DFT results

| Compound | Symmetry | System | Theory | Remark | Result | measured |
|---|---|---|---|---|---|---|
| LN-type zinc tin trioxide | - | uniaxially strained by +0.75% along [0001] | r2SCAN meta-GGA | - | static relative permittivity 15.9 | - |
| ZnMnGa4S8 | P-4 | - | r2SCAN meta-GGA | - | Pugh ratio (K/G) 1.71; longitudinal elastic wave velocity (v$_l$) 4.84 km/s; shear wave velocity 2.77 km/s; mean sound velocity v$_m$ 3.08 km/s; Debye temperature 330 K; κ$_{ph}$,min 0.75 W/m·K | - |
| Dy2OS2 | Pnma | S vacancy, site 4c at 0.4 0.25 0.01, in the growth that favours it most | r²SCAN with HSE06 band edges | further charges may be stable | defect formation energy at mid-gap 0.59 eV | - |
| Li5 O5 Ta1 | C2/m, no. 12 | Ti$_{\mathrm{Ta}}$ | r²SCAN with HSE06 band edges | - | zero-phonon line for electron capture in charge state 0 4.27 eV; E$_{rel}$ (e⁻ capture at q = 0) 1.40 eV; mean energy of the phonons coupled to electron capture by a center of charge 0 68 meV; lower bound on the Huang–Rhys factor S for electron capture in charge state 0 20.7; classical activation energy for non-radiative electron capture by a centre of charge 0 1.47 eV; free-to-bound emission peak (radiative electron capture, initial q = 0) 2.87 eV | - |
| Mn1 Se4 Ta1 | C2/m, no. 12 | - | r²SCAN+rVV10 | - | magnetic moment per atom 0.65 μB/atom | - |
| carbon dioxide | P4$_2$/mnm, no. 136 | at p = 1 GPa | r²SCAN+D3(BJ) | - | calculated bandgap 7.30 eV | - |
| Au2 U1 | P6/mmm, no. 191 | - | r2SCAN meta-GGA | - | perceptual lightness L* 78; CIE a* 1; b* (CIELAB color) 1; CIE 1976 a,b chroma 2 | - |
| Au1 In4 Pt1 | P4/mmm, no. 123 | - | r2SCAN meta-GGA | - | E$_f$ -0.47 eV/atom | - |
| Ba1 Mg1 N3 Ta1 | Cmcm, no. 63 | - | r2SCAN meta-GGA | - | E$_f$ -1.28 eV/atom | - |
| Cr1 P1 V1 (210) | Pnma, no. 62 | - | RPBE | - | RPBE ΔE$_{ads}$(*N) -1.35 eV | - |
| 1T-NbSe2 | P-3m1 | - | vdW-DF-cx | - | volume 21.7 Å³ per atom | NbSe2 (P-6m2): volume = 22.24 Å³/atom (diffraction) |
| Co3 Ni2 (11$\bar{2}$0) | R$\bar{3}$m, no. 166 | 6.1 Å slab | r2SCAN meta-GGA | - | magnetic moment per atom 1.43 μB/atom | - |
| Cs1 Se3 Ta1 | Cmc2$_1$, no. 36 | - | r2SCAN meta-GGA | - | calculated bandgap 0.29 eV | - |
| film of trigonal Ta$_2$C (0001) on orthorhombic K$_2$PtS$_2$ (011) | - | - | r²SCAN+rVV10 with HSE06 band edges | this method failed a lab check: a barrier's change between two metals on one substrate | Φ$_{Bn}$ 0.34 eV; Φ$_{Bp}$ 2.07 eV | - |
| Ru3 Sc1 Zr2 (100) | P4/mmm, no. 123 | outermost layer ScZr$_2$, subsurface 3 Ru and, on the other side, outermost layer 3 Ru, subsurface ScZr$_2$ | r2SCAN meta-GGA | - | γ$_{avg}$ 2.84 J/m²; tensile surface stress averaged over both faces and all in-plane directions 1.2 N/m | - |
| Ag1 Al3 Bi2 Se2 | P$\bar{4}$m2, no. 115 | at p = 3 GPa | PET-OMat-S (machine-learned potential) | - | volume 27.6 Å³ per atom | - |